* RhAg3Zn4 [P4/mmm]: r²SCAN+D3(BJ)-ATM (remark: doubtful: it includes the strain energy of another functional's geometry) ΔEf -0.15 eV per atom
* tungsten diarsenide [Pa-3]: PET-MAD-S 1.6 (machine-learned potential) ΔEf 0.46 eV per atom
* Heusler Co2TiSi: DFT (PBE) ΔEf -0.67 eV per atom [observed: formation enthalpy -245 kJ/mol (at 298 K, by direct synthesis calorimetry)]
* Sc2AgZn [Cmcm]: hybrid DFT (HSE06) (remark: doubtful: it includes the strain energy of another functional's geometry) ΔEf -0.34 eV per atom
* Zr3S2Se2Te2 [P-3m1], P-3m1 order with 17% unlike pairs: r²SCAN+D3(BJ) ΔEf -1.49 eV per atom
* YPt4GaAl2 [R-3m]: DFT (r2SCAN) ΔEf -1.05 eV per atom
* Pb3GeO8 [R-3]: MACE-MPA-0 (machine-learned potential) ΔEf -1.09 eV per atom
* HfSnS4 [Pnc2]: DFT (r2SCAN) ΔEf -1.02 eV per atom
* Sr2PuCl8 [C2/m]: r²SCAN+rVV10 ΔEf -2.53 eV per atom
* Cr7SbO12 [R-3]: r²SCAN+U+rVV10 ΔEf -2.26 eV per atom
* Sc2AgAu [P4/mmm]: DFT (r2SCAN) ΔEf -0.57 eV per atom
* Sr2AuAs [Fm-3m]: DFT (PBEsol) ΔEf -0.94 eV per atom
* TiRhAs [Pnma]: DFT (r2SCAN) ΔEf -0.96 eV per atom
* phenakite-type lithium molybdate: vdW-DF3-opt2 ΔEf -2.32 eV per atom [observed: formation enthalpy -2.251 eV/atom (298.15 K, National Bureau of Standards evaluation of thermochemical measurements)]
* FeRh5Pt4 [P4/mmm]: DFT (r2SCAN) ΔEf -0.05 eV per atom
* Ba2SrMgSe2S2 [P2/m], m/n superlattice, m = 2, n = 2: DFT (PBEsol) ΔEf -1.82 eV per atom